First-principles data

crystal & symmetry & system & functional & remark & result & lab value \\
\hline
rhombohedral Pt3Te4(0001) on a rhombohedral KLuS2(0001) substrate & - & - & r2SCAN+rVV10 & this method failed a lab check: work of separation & W_sep 0.395 J m-2 & - \\
monoclinic LiAlP2Se6 & C2, no. 5 & - & r2SCAN+rVV10 & - & m*_DOS,h 3.2 m_e; effective valence band density of states (300 K) 1.4e+20 per cm³; energy separation ΔE to the next valence band 0.14 eV & - \\
orthorhombic GeO2 & Ama2, no. 40 & - & r2SCAN meta-GGA & without LO-TO splitting & maximum zone-center phonon frequency (no LO-TO splitting) 957 cm-1 & GeO2 (rutile, P42/mnm): highest zone-centre phonon 870 cm⁻¹ (single crystal, nonpolarized backscattering Raman) \\
monoclinic SrSc2TiS6 & C2/m, no. 12 & - & r2SCAN meta-GGA & - & volume per atom 24.2 Å3/atom & - \\
monoclinic RbTiP2O7 & P2_1/c, no. 14 & - & r2SCAN+U & - & magnetization 0.075 T & - \\
tetragonal Sr4CaS5 & I4/mmm, no. 139 & - & HSE06 hybrid DFT & - & theoretical lowest direct bandgap 3.511 eV & - \\
tetragonal Cs3ZnCl5 & I4/mcm, no. 140 & - & r2SCAN+rVV10 & - & slope of Eg versus pressure 114 meV/GPa; theoretical V(dE_g/dV) -1.89 eV; theoretical change in the smallest direct energy gap per unit volumetric strain -1.89 eV; hydrostatic bulk modulus 16.6 GPa & - \\
tetragonal CaCeN2 & I4_1/amd, no. 141 & - & r2SCAN meta-GGA & - & theoretical Eg^dir 1.58 eV & - \\
monoclinic BaCu(SeO3)2 & P2_1/c, no. 14 & - & r2SCAN+U & - & magnetization 0.074 T & - \\
MgHf2Zr & P4/mmm & - & r2SCAN meta-GGA & - & formation energy 0.08 eV/atom & - \\
tetragonal WNi14Cu & P4/mmm, no. 123 & - & r2SCAN meta-GGA & - & total spin magnetic moment with spin-orbit coupling 7.10 μB per formula unit & - \\
orthorhombic Mg3HgO4 & Pmn2_1, no. 31 & at 600 kelvin & r2SCAN meta-GGA & - & median mean free path of heat-carrying phonons 8.1 nm; median group speed of heat-conducting phonon modes 2.4 km/s; median phonon scattering time for heat-carrying modes 3.6 ps & - \\
rhombohedral CsTlBr2 & R-3m, no. 166 & - & r2SCAN+rVV10 shifted to the HSE06 gap & - & ordinary-ray index of refraction at a wavelength of 589 nm 1.92; refractive index along the c axis at 589 nm 1.90 & - \\
tetragonal NiSn2Te2F2 & P-4m2, no. 115 & - & r2SCAN meta-GGA & - & imaginary part of the interband dielectric function at 3 eV 11; imaginary part of the interband dielectric function at 5 eV 7.6 & - \\
tetragonal LuNi2B2C & I4/mmm, no. 139 & - & rVV10 & - & longitudinal sound velocity 5.81 km/s; transverse sound velocity 2.94 km/s; Debye temperature 439 K & Debye temperature 360 K (calorimetric, specific heat) \\
RbHgAsCl6 & P312 & - & r2SCAN+rVV10 shifted to the HSE06 gap & - & direct absorption onset at α = 1 μm⁻¹ 4.10 eV; theoretical excess of the optical onset over the energy gap 0.32 eV; direct absorption onset at α = 10 μm⁻¹ 4.63 eV; direct absorption coefficient at 589 nm 0.00 per μm; maximum theoretical PV efficiency for a 0.5-micrometer-thick absorber (direct absorption only) 0.0 % & - \\
trigonal FeIrBr6 & P-31c, no. 163 & - & r2SCAN+U+rVV10 & - & Fe 3d orbital occupancy per atom 5.9; centroid of the occupied Fe 3d PDOS (E_VBM = 0) -6.51 eV; Ir 5d orbital occupancy per atom 7.6; centroid of the occupied Ir 5d PDOS (E_VBM = 0) -2.20 eV; Br 4p orbital occupancy per atom 5.3; centroid of the occupied Br 4p PDOS (E_VBM = 0) -2.84 eV & - \\
tetragonal ZrRh5Al4 & P4/mmm, no. 123 & - & r2SCAN meta-GGA & - & unscreened Drude plasma frequency ħω_p 4.48 eV; smallest principal Drude plasma energy ħω_p 4.28 eV; lowest bulk plasmon energy 20.01 eV; −ε′/ε″ (633 nm) 0.13; αs (opaque sample) 44 %; light transmittance τv of a 10 nm layer 29 % & - \\
trigonal La3Hf4N3 & P-3, no. 147 & - & r2SCAN meta-GGA & - & volume per atom 20.4 Å3/atom & - \\
trigonal CsHoW2O8 & P-3m1, no. 164 & - & r2SCAN meta-GGA & - & me* in the ab plane 1.1 m_e; electron m* (∥ c) 4.7 m_e & - \\
triclinic Pb8S4SeTe3 & P-1, no. 2 & - & HSE06 hybrid DFT & - & theoretical largest eigenvalue gap in the neighborhood of the Fermi level 0.970 eV; theoretical energy separation between the highest filled and lowest empty states 0.970 eV & - \\
Fd-3m Ge(110) on P-4m2 AlInP2(100) [zincblende (110)], fit 3 & - & - & r2SCAN+rVV10 & this method missed its lab check & VBM of Ge relative to AlInP2 1.16 eV; CBM of Ge relative to AlInP2 -0.27 eV & - \\
melt-quenched amorphous Si0.47B0.28Al0.25O0.745N0.66 & - & - & r2SCAN with HSE06's shift & a learned potential made the glass & theoretical Tauc bandgap Eg 5.036 eV; refractive index at 633 nm 1.750 & - \\
tetragonal Mg3CdTe4 & P-4m2, no. 115 & Cd_Te, 2g (0, 0.5, 0.63) & r2SCAN+rVV10 with HSE06 band edges & - & (2−/1−) defect level above the top of the valence band 2.77 eV; (2−/1−) defect level below the bottom of the conduction band 0.01 eV & - \\
YInCu2Te4 & P2/m & - & AM05 & - & volume per atom 27.1 Å3/atom & - \\
cubic Mn3Pd & Pm-3m, no. 221 & - & HSE06 hybrid DFT & - & theoretical bandgap energy 0.00 eV & - \\
monoclinic TlBiSnS3 & P2_1/m, no. 11 & - & HSE06 hybrid DFT & - & theoretical Eg^dir 1.38 eV; theoretical SOC-corrected band gap 0.94 eV; theoretical minimum vertical band gap in the presence of SOC 1.06 eV & - \\
Pm-3m NbO(100) on Fm-3m Au(100) & - & - & r2SCAN+rVV10 & - & W_sep 3.56 J m-2; d_min (film–substrate) 2.75 angstrom; work function difference (NbO minus Au) -2.17 eV & - \\
CaZn(CO3)2 & R-3 & interstitial O & r2SCAN with HSE06 band edges & - & (0/1+) defect level above the top of the valence band 0.87 eV; (0/1+) defect level below the bottom of the conduction band 5.31 eV; (1−/0) defect level above the top of the valence band 2.71 eV; (1−/0) defect level below the bottom of the conduction band 3.47 eV; (2−/1−) defect level above the top of the valence band 2.77 eV; (2−/1−) defect level below the bottom of the conduction band 3.41 eV & - \\
trigonal RaMnPoO6 & P312, no. 149 & - & r2SCAN meta-GGA & - & E_hull 59 meV per atom; cohesive energy 4.41 eV/atom; mass density 6.75 g/cm^3; DFT+SOC formation energy -1.678 eV/atom & - \\
tetragonal La2YGaC & P4/mmm, no. 123 & - & r2SCAN meta-GGA & - & electric field gradient (EFG) Vzz at gallium nuclei -1.35 ×10²¹ V/m²; Ga-site field-gradient asymmetry parameter 0.00; abs(CQ) for Ga 5.58 MHz; highest Ga NQR frequency 2.79 MHz; electric field gradient (EFG) Vzz at carbon nuclei 0.10 ×10²¹ V/m²; C-site field-gradient asymmetry parameter 0.00 & - \\
LaFeCoGe2 & I-4m2 & - & r2SCAN meta-GGA & - & plasma energy ħω_p 1.54 eV; r.m.s. Fermi speed 1.81 ×10⁵ m/s; ρ·λ 42.8 ×10⁻¹⁶ Ω m²; minimum plasma energy ħω_p 1.26 eV; ωp,max 1.99 eV; ρ × λ (best axis) 29.4 ×10⁻¹⁶ Ω m² & - \\